| Crystal | Symmetry | System | Method | Remark | Result | observed |
|---|---|---|---|---|---|---|
| NbWCo10 | P312, #149 | external pressure of 1.5 GPa | DFT-r2SCAN | - | cell parameter a 4.392 angstrom; cell parameter along the c axis 8.268 angstrom; density 10.41 g/cm3; mean nearest-neighbour (NN) spacing 2.491 angstrom | - |
| Mn3TeO8 | C2/m, #12 | - | r2SCAN+rVV10 | not the ground state; doubtful: the cell may not be fully relaxed | cell parameter a 9.197 angstrom; unit-cell parameter b 5.897 angstrom; cell parameter along the c axis 4.593 angstrom; β angle of the conventional unit cell 92.82 degrees | - |
| Zr2NiAs2 | P63/mmc, #194 | - | DFT-r2SCAN | - | cell parameter a 3.907 angstrom; cell parameter along the c axis 13.25 angstrom; density 7.414 g/cm3; mean nearest-neighbour (NN) spacing 2.523 angstrom | - |
| MgY2ZrO6 | P21/c | - | DFT-r2SCAN | - | cell parameter a 5.408 angstrom; unit-cell parameter b 5.686 angstrom; cell parameter along the c axis 9.518 angstrom | - |
| hexagonal P4O10 | R3c, #161 | - | r2SCAN+D4 | - | cell parameter a 9.991 angstrom; cell parameter along the c axis 13.420 angstrom | a = 10.229, c = 13.526 Å (diffraction) |
| Cr3Au5 | Cmmm, #65 | - | DFT-PBEsol | not the ground state | cell parameter a 7.192 angstrom; unit-cell parameter b 8.465 angstrom; cell parameter along the c axis 4.293 angstrom; density 14.49 g/cm3; mean nearest-neighbour (NN) spacing 2.739 angstrom; shortest center-to-vertex distance in the Cr coordination polyhedron 2.673 angstrom | - |
| Mg2CdZnS4 | I-42m | Cu substituting for Cd, 1 in 4 | DFT-r2SCAN | - | cell parameter a 5.674 angstrom; cell parameter along the c axis 10.94 angstrom; doped-site bond distance d_avg, averaged over the 4 nearest neighbours 2.335 angstrom; ΔV_atom/V_atom -2.039 % | - |
| AgCu2GaTe4 | I-42m | -1% biaxial strain in the (001) plane | DFT-r2SCAN | - | cell parameter a 6.038 angstrom; cell parameter along the c axis 12.02 angstrom; density 6.175 g/cm3; mean nearest-neighbour (NN) spacing 2.580 angstrom; shortest center-to-vertex distance in the Te coordination polyhedron 2.548 angstrom; maximum first-shell Te–neighbour separation r_max 2.723 angstrom | - |
| Cs2GeCl5I | I4mm | +1.5% biaxial strain in the (110) plane | DFT-r2SCAN | - | cell parameter a 7.716 angstrom; cell parameter along the c axis 10.26 angstrom; density 3.496 g/cm3; mean nearest-neighbour (NN) spacing 2.680 angstrom; shortest center-to-vertex distance in the Cl coordination polyhedron 2.294 angstrom; maximum first-shell Cl–neighbour separation r_max 2.338 angstrom | - |
| ordered Mg0.4Zn0.6O | I4/mmm, #139 | - | DFT-r2SCAN | - | cell parameter a 3.005 angstrom; cell parameter along the c axis 21.22 angstrom; density 5.628 g/cm3; mean nearest-neighbour (NN) spacing 2.115 angstrom | - |
| Os | P63/mmc | - | OFR2 | - | cell parameter a 2.730 angstrom; cell parameter along the c axis 4.310 angstrom | a = 2.733, c = 4.319 Å (hcp, 298 K) |
| Na4BaAs2 | R-3m, #166 | - | DFT-HSE06 | - | cell parameter a 5.000 angstrom; cell parameter along the c axis 26.20 angstrom; density 3.330 g/cm3; mean nearest-neighbour (NN) spacing 3.022 angstrom; shortest center-to-vertex distance in the Ba coordination polyhedron 3.562 angstrom; maximum first-shell Ba–neighbour separation r_max 3.662 angstrom | - |
| A15 Ti3Ir | - | - | BLYP | - | cell parameter a 5.071 angstrom | a = 5.009 Å (diffraction) |
| MgC2 | P42/mnm, #136 | (001) biaxial strain, ε = -0.8% | DFT-HSE06 | - | cell parameter a 3.894 angstrom; cell parameter along the c axis 4.970 angstrom; density 2.129 g/cm3; mean nearest-neighbour (NN) spacing 1.539 angstrom; shortest center-to-vertex distance in the Mg coordination polyhedron 2.133 angstrom; maximum first-shell Mg–neighbour separation r_max 2.133 angstrom | unstrained MgC2 (P42/mnm): a = 3.934, c = 5.021 Å (powder, diffraction); unstrained MgC2 (tetragonal, P42/mnm): density 2.1 g/cm³ |
| B4PAsSb2 | R3m, #160 | [11-20] axis strained uniaxially by -1% | DFT-HSE06 | - | cell parameter a 3.495 angstrom; cell parameter along the c axis 34.41 angstrom; density 5.405 g/cm3; mean nearest-neighbour (NN) spacing 2.066 angstrom; shortest center-to-vertex distance in the Sb coordination polyhedron 2.175 angstrom; maximum first-shell Sb–neighbour separation r_max 2.279 angstrom | - |
| RuPd3Ni2Si3 | Amm2, #38 | - | DFT-r2SCAN | - | cell parameter a 3.604 angstrom; unit-cell parameter b 10.44 angstrom; cell parameter along the c axis 6.214 angstrom; density 8.838 g/cm3; mean nearest-neighbour (NN) spacing 2.358 angstrom | - |